First-principles data

Calculations on V4Mn3Ga (Pmmm) with r²SCAN yield a wavelength at the reflectance minimum of 570 nm and a reflectance at the dip minimum of 47 %.
Calculations on Cr3TiTe8 (R-3m) with r²SCAN+rVV10 yield an electronic density of states N(EF) with SO coupling of 0.37 per eV per atom.
With AM05, we obtain for TaVSi2P2 (P4mm) an E_f of -0.68 eV atom⁻¹.
With r²SCAN, we obtain for CsRbTl2F4 (P2/m) a closest Tl–F contact distance of 2.78 Å, a closest Rb–F contact distance of 2.85 Å and a closest Cs–F contact distance of 2.92 Å.
Calculations on the Si2N2O (110)/AlF3 (01-12) interface with r²SCAN+rVV10 yield an interfacial work of separation of 0.961 J/m2, a minimum atom–atom distance between film and substrate of 1.77 Å and an interface dipole potential step ΔV of 2.06 eV.
With r²SCAN+rVV10, we obtain for YO(NO3) (Pcca) a shear modulus μ of 42.3 GPa, a modulus of elasticity in tension of 104 GPa, a Poisson's ratio σ of 0.23, a density of 4.06 g/cm3, a bulk modulus of elasticity of 57.8 GPa and a universal elastic anisotropy index of 1.1.
With r²SCAN+rVV10, we obtain for CsYHgSe3 (Cmcm) a Cs-projected ⟨ωph⟩ of 56 cm^-1, an Y-projected ⟨ωph⟩ of 128 cm^-1, a Hg-projected ⟨ωph⟩ of 68 cm^-1 and a Se-projected ⟨ωph⟩ of 132 cm^-1.
With r²SCAN+rVV10, we obtain for the 119Sn Mössbauer effect in Au4SnBi2Sb (I4/mmm) a Sn IS vs. CaSnO3 or SnO2 of 2.51 mm/s, a Sn quadrupole splitting of 0.32 mm/s, a Sn-site Vzz of -3.91 ×10²¹ V/m² and a Sn-site field-gradient asymmetry parameter of 0.00.
With HSE06, we obtain for Rb4Gd2MgHfO8 (Cmcm) a calculated Eg (with SOC) of 4.79 eV.
Calculations on Ca2MnN3 (Cmce) with r²SCAN yield a hull distance of 0.0 meV atom⁻¹, an E_coh per atom of 4.61 eV atom⁻¹ and a density of 3.63 g/cm3.
With r²SCAN+rVV10, we obtain for the (110) surface of Mg4MnTe4Se (I-4) (ending in half a plane of Mn over Te, from the bulk band edges) a VBM depth below vacuum of 6.86 eV.
With r²SCAN, we obtain for TaWMo2 (Immm) a number of 5d electrons per tantalum atom in filled states of 3.9, an occupied Ta 5d band centre relative to EF of -2.50 eV, a number of 5d electrons per tungsten atom in filled states of 4.9, an occupied W 5d band centre relative to EF of -2.59 eV, a number of 4d electrons per molybdenum atom in filled states of 5.2 and an occupied Mo 4d band centre relative to EF of -2.60 eV.
With r²SCAN, we obtain for Y2Zn2In (Cmmm) a bare plasma frequency ωpl of 4.24 eV, a root-mean-square Fermi velocity of 4.65 ×10⁵ m/s, a product of electrical resistivity ρ and carrier mean free path λ of 13.4 ×10⁻¹⁶ Ω m², a minimum plasma frequency of 3.60 eV, a max. plasma freq. of 4.86 eV and a ρλ along the most favorable axis of 10.0 ×10⁻¹⁶ Ω m².
Calculations on Ba2Au2SnP (P-6m2) with r²SCAN yield a bulk modulus B0 of 54 GPa.
With r²SCAN0, we obtain for Sr5PbS6 (P-31m) an average volume per atom of 27.6 Å^3/atom.
Experimentally, KUCuS3 (Cmcm) has a = 3.971, b = 13.894, c = 10.29 Å (293 K, diffraction, on the paper's own axes). Calculations on KUCuS3 (Cmcm) (+0.5% uniaxial deformation along [001]) with PBEsol yield a cell length a of 3.878 Å, a length of lattice vector b of 13.86 Å, a lattice constant c of 10.16 Å, a density of 5.316 g/cm3, an average nearest-neighbour interatomic distance of 2.505 Å and a minimum distance from Cu to its nearest neighbors of 2.280 Å.
Calculations on Pd2Pb2SeS (Pc) (SL with (m, n) = (2, 2)) with r²SCAN yield a density of 9.444 g/cm3, an average nearest-neighbour interatomic distance of 2.576 Å, a cell length a of 6.269 Å, a length of lattice vector b of 6.420 Å, a lattice constant c of 6.452 Å and a conventional unit cell angle β of 90.98 °.
Calculations on Be2SeS (I-42d) with r²SCAN yield an electron effective mass in the ab plane of 0.35 m₀ and an electron m* (∥ c) of 0.39 m₀.
When Nd2Zr2O7 (Fd-3m) is measured, the density is 6.34 g/cm³. Calculations on Nd2Zr2O7 (Fd-3m) with r²SCAN yield a density of 6.30 g/cm3 and a decomposition energy (negative if stable) of -27 meV atom⁻¹.
Calculations on BaIrAgGe (P4/nmm) with r²SCAN yield a (ρλ)_max (worst transport axis) of 36.1 ×10⁻¹⁶ Ω m².
Calculations on the S self-interstitial (S_i) in LiTlS (P4/nmm) (growth conditions giving the lowest defect formation energy) with r²SCAN+rVV10 with HSE06 band edges (remark: further charges may be stable) yield an energy of formation for net charge 0 with the electron chemical potential at the VBM of 0.78 eV, an energy of formation for net charge -1 with the electron chemical potential at the VBM of 2.46 eV and an energy of formation for net charge -2 with the electron chemical potential at the VBM of 3.69 eV.
Calculations on Yb2Pd6In13 (C2/m) with r²SCAN yield a mean net atomic charge of Yb from Bader analysis of 1.37 e, a mean net atomic charge of Pd from Bader analysis of -0.90 e and a mean net atomic charge of In from Bader analysis of 0.21 e.
Calculations on Ce2Cr2Si2C (C2/m) with r²SCAN yield a number of 5d electrons per cerium atom in filled states of 2.3, a number of 4f electrons per cerium atom in filled states of 1.1, an occupied Ce 4f band centre relative to EF of -0.46 eV, a number of 3d electrons per chromium atom in filled states of 4.9, an occupied Cr 3d band centre relative to EF of -2.17 eV and a number of 3p electrons per silicon atom in filled states of 2.9.
Calculations on Cd incorporated on the Al sublattice (Cd_Al) (next to 1 Al and 3 Te) in GaAl2Te3 (C2/m) (1/12 substitution) with r²SCAN+D3(BJ) yield a cell length a of 17.94 Å, a length of lattice vector b of 4.109 Å, a lattice constant c of 10.70 Å, a ⟨dNN⟩ (dopant site, 4-fold coordination) of 2.803 Å and a volumetric strain based on volume per atom of 0.432 %.